DFT results

beta-Cu2V2O7 (C2/c) / r2SCAN / band-gap shift per unit pressure: -37.9 meV/GPa / theoretical slope of E_g versus the natural logarithm of volume: 2.62 eV / theoretical change in the smallest direct energy gap per unit volumetric strain: 2.78 eV / logarithmic derivative of the magnetic moment with respect to volume: -0.01 / bulk modulus of elasticity: 69.1 GPa [measured: bulk modulus 53.9 GPa (single crystal, single-crystal X-ray diffraction in helium)]
TbPtSb (F-43m) / r2SCAN (remark: 4f levels left out) / band-gap shift per unit pressure: 73.6 meV/GPa / theoretical slope of E_g versus the natural logarithm of volume: -8.01 eV / theoretical change in the smallest direct energy gap per unit volumetric strain: -8.01 eV / bulk modulus of elasticity: 109 GPa
orthorhombic Sr2CaS3 (Immm) / r²SCAN+rVV10 / band-gap shift per unit pressure: -37.7 meV/GPa / theoretical slope of E_g versus the natural logarithm of volume: 2.14 eV / theoretical change in the smallest direct energy gap per unit volumetric strain: 1.65 eV / bulk modulus of elasticity: 56.8 GPa
NiN2S2 (C2/m) / r²SCAN+rVV10 / band-gap shift per unit pressure: -21.9 meV/GPa / theoretical slope of E_g versus the natural logarithm of volume: 0.27 eV / theoretical change in the smallest direct energy gap per unit volumetric strain: -0.16 eV / bulk modulus of elasticity: 12.2 GPa